Calculated properties

Compound  Space group  System  Functional  Remark  Volume per atom [A^3/atom]  measured
Sb2Te2Se  Immm  -  vdW-DF-cx  -  30.6  Sb2Te2Se (R-3m): volume = 30.32 Å³/atom (302 K, diffraction)
CoK2F2Br2  C2/m  (001)-plane biaxial strain: -1%  DFT (PBEsol)  doubtful: the cell isn't fully relaxed  21.8  -